Simulation summary

Q: What does r²SCAN with spin–orbit coupling give for Fe14RhIr (P4/mmm)?
A: The MCA constant is -1.27 MJ/m³, the E_MAE is -0.11 meV per magnetic atom and the magnetic polarization J (spin only) is 2.39 T.

Task: estimate the r²SCAN+rVV10 result for amorphous In74Mg26 oxide (remark: a learned potential made the glass).
Answer: density d 6.15 g/cm^3

Q: What does r²SCAN0 give for orthorhombic rubidium copper mercury fluoride Rb16CuHg7F32 (No. 47)?
A: The ρ_calc is 5.15 g/cm^3 and the energy above the convex hull of competing phases is 9 meV atom⁻¹.

Q: What does r²SCAN give for tetragonal Sc-Mg-Hf compound Sc3MgHf2 (No. 123)?
A: The worst-axis resistivity scaling figure of merit ρ_0 × λ is 46.5 ×10⁻¹⁶ Ω m².

Task: estimate the r²SCAN with HSE06 band edges result for a Co atom occupying a Zn lattice site (CoZn) in tetragonal zinc gallium sulfide ZnGa2S4 (No. 111) (under the most favorable growth conditions for the defect) (remark: further charges may be stable).
Answer: midgap formation energy -0.01 eV

Task: estimate the r²SCAN shifted to the HSE06 gap result for cubic lithium yttrium ruthenium hydride LiYRuH6 (No. 216).
Answer: RI (long-wavelength limit) 2.24, high-frequency dielectric constant ε_∞ 5.00, refractive index n (λ = 589 nm) 2.31, Abbe number 25, lowest photon energy with direct absorption coefficient α_dir ≥ 1 μm⁻¹ 4.25 eV and computed offset of the absorption onset above the band gap 0.20 eV

Q: What does r²SCAN give for tetragonal Cr-Ir-Zn compound CrIr2Zn2 (No. 139)?
A: The Cr 3d orbital occupancy per atom is 4.9, the Cr 3d-band center vs. E_F (occupied states) is -2.46 eV, the Ir 5d orbital occupancy per atom is 8.2, the Ir 5d-band center vs. E_F (occupied states) is -3.19 eV, the Zn 3d orbital occupancy per atom is 10 and the Zn 3d-band center vs. E_F (occupied states) is -7.65 eV.

Q: What does r²SCAN give for tetragonal Mn-Ag-Au compound MnAgAu2 (No. 119)?
A: The net magnetic moment μ is 0.00 Bohr magnetons per atom.

Task: estimate the r²SCAN result for PtAuZn4 (C2/m).
Answer: Bader partial charge averaged over Pt sites -0.94 e, Bader partial charge averaged over Au sites -0.76 e and Bader partial charge averaged over Zn sites 0.43 e

Q: What does r²SCAN give for orthorhombic Sc-Ta-Co-Bi compound ScTaCo2Bi2 (No. 31)?
A: The size of the Ta NMR quadrupolar coupling C_Q is 241 MHz and the highest zero-field quadrupole resonance frequency of the Ta nuclei is 50.5 MHz.

Q: What does PBEsol give for monoclinic ordered Ti2Ta0.5Nb0.5Mo3 (No. 8)?
A: The mean density of states in a window of roughly ±0.4 eV centred on E_F is 0.919 states/eV per atom, the G_VRH is 67.82 GPa, the modulus of elasticity (Hill average) is 183.1 GPa, the Γ-point frequency of the computational cell's topmost phonon branch is 283.1 1/cm, the mixing enthalpy with respect to Amm2 Ti2NbMo3 and Amm2 Ti2TaMo3 is 0.252 meV atom⁻¹ and the VRH Poisson's ratio is 0.350.

Q: What does PBEsol give for InAl2N3 (I-4m2) (+1.5% uniaxial strain along [110]) (remark: without LO-TO splitting)?
A: The highest optical phonon frequency at Γ is 707 1/cm.

Task: estimate the r²SCAN result for La2YSn (P4/mmm).
Answer: optical dielectric constant (real part, 633 nm) -6.3 and Im(ε) at 633 nm 20

Task: estimate the AM05 result for tetragonal zirconium zinc silicide ZrZn2Si (No. 123).
Answer: computed electronic band gap 0.00 eV

Q: What does r²SCAN give for monoclinic Sr-Pt-Au compound Sr2Pt2Au (No. 15)?
A: The Pt 5d orbital occupancy per atom is 9.4, the Pt 5d-band center vs. E_F (occupied states) is -2.74 eV, the Au 5d orbital occupancy per atom is 9.8 and the Au 5d-band center vs. E_F (occupied states) is -4.51 eV.

Task: estimate the r²SCAN+rVV10 result for a 3C-Ag (100)/PuBr3-type DyCl3 (010) stack.
Answer: shortest interatomic distance across the interface 2.84 Å and interface dipole 0.46 eV

Task: estimate the r²SCAN+rVV10 result for P6/mmm YGa2(0001) on Fm-3m Cu(111).
Answer: ideal work of separation (W_sep) 2.57 J/m², shortest interatomic distance across the interface 2.55 Å and contact potential difference Φ(YGa2) − Φ(Cu) -0.95 eV

Task: estimate the r²SCAN+rVV10 result for the (010) facet of orthorhombic barium gallium oxide Ba3GaO (No. 62) (outermost layer a half-occupied layer of Ba, subsurface O).
Answer: E_vac − E_F 2.06 eV

Q: What does an independent-particle absorption spectrum (r²SCAN, shifted to HSE06's gap) give for trigonal AlGeO3 (No. 162) (gap: HSE06, wavelength: 171, thickness: 500)?
A: The computed absorption onset offset E_onset − E_g is 0.03 eV, the refractive index n (λ = 171 nm) is 2.23 and the birefringence at 171 nm is 0.725.

Task: estimate the PBEsol result for trigonal ordered MnSe0.125Te0.875 (No. 156) (remark: not the ground state).
Answer: frequency of the lowest Γ-point optical mode (negative values denote imaginary frequencies) 14.81 1/cm

Q: What does r²SCAN give for Li2CaSiO4 (I-42m)?
A: The V/N is 10.2 Å³ per atom.
In the lab, Li2CaSiO4 (I-42m) shows a volume of 10.33 Å³/atom (diffraction).

Task: estimate the vdW-DF-cx result for W2RhCu (I4/mmm).
Answer: mean density of states in a window of roughly ±0.2 eV centred on E_F 1.060 states/eV per atom and mean Fermi speed 3.451 10⁵ m/s

Task: estimate the r²SCAN result for cubic ordered Ba0.25Sr0.75Au (No. 229).
Answer: shear modulus 18.2 GPa, E 47.6 GPa, lateral contraction ratio ν 0.31, ρ_calc 8.62 g/cm^3, bulk modulus (K) 41.7 GPa and universal elastic anisotropy index 0.04

Task: estimate the r²SCAN result for orthorhombic Ca-Au-Ga compound Ca5Au2Ga2 (No. 64).
Answer: main component V_zz of the EFG tensor at Ga -5.83 ×10²¹ V/m², Ga quadrupolar asymmetry parameter η_Q 0.22, size of the Ga NMR quadrupolar coupling C_Q 24.1 MHz and highest zero-field quadrupole resonance frequency of the Ga nuclei 12.2 MHz

Q: What does r²SCAN+U give for monoclinic Ni5(Se2O5)2(HSeO3)2Cl4 (No. 15)?
A: The E above hull is 0.0 meV atom⁻¹ and the ρ_calc is 3.75 g/cm^3.

Task: estimate the r²SCAN result for monoclinic yttrium sulfide YS2 (No. 14).
Answer: E above hull 17 meV atom⁻¹, E_coh per atom 5.33 eV atom⁻¹ and ρ_calc 4.19 g/cm^3
Experimentally, YS2 (phase not stated) has a density of 4.35 g/cm³ (x-ray).

Q: What does r²SCAN give for LiEuPS4 (I41/acd)?
A: The shear modulus is 15.6 GPa, the E is 39.6 GPa, the lateral contraction ratio ν is 0.27, the ρ_calc is 3.23 g/cm^3, the bulk modulus (K) is 28.7 GPa and the universal elastic anisotropy index is 0.00.

Q: What does r²SCAN+U give for monoclinic MnO(PO4) (No. 15)?
A: The first-order pressure coefficient of the electronic gap is -24.8 meV/GPa, the computed band-gap deformation potential dE_g/d ln V is 1.75 eV, the computed hydrostatic deformation potential of the lowest direct gap (dE/d ln V) is 1.48 eV, the relative change in magnetic moment per unit volumetric strain, (dM/M)/(dV/V) is 0.31 and the bulk modulus (K) is 70.6 GPa.

Task: estimate the r²SCAN result for rhombohedral Ba3SeO6 (No. 148).
Answer: basal-plane hole effective mass 7.4 mₑ and m*_h,∥c 5.3 mₑ

Task: estimate the r²SCAN result for monoclinic LaVOS2 (No. 12).
Answer: d_NN(V–O) 1.95 Å, d_NN(La–O) 2.39 Å and d_NN(V–S) 2.46 Å

Q: What does HSE06 give for Ba2ZnSbN (P21/m)?
A: The computed smallest direct band-gap energy E_g,dir is 1.16 eV, the computed band-gap energy (incl. SOC) is 0.95 eV and the computed direct gap E_g,dir with spin-orbit coupling included is 1.14 eV.

Task: estimate the r²SCAN+rVV10 result for rhombohedral ordered Sr0.375Ca0.625Te (No. 166).
Answer: lattice vibrational free energy at 50 K 20 meV atom⁻¹, lattice vibrational free energy at 100 K 14 meV atom⁻¹, lattice vibrational free energy at 200 K -12 meV atom⁻¹, lattice vibrational free energy at 298 K -51 meV atom⁻¹, lattice vibrational free energy at 600 K -212 meV atom⁻¹ and lattice vibrational free energy at 1000 K -486 meV atom⁻¹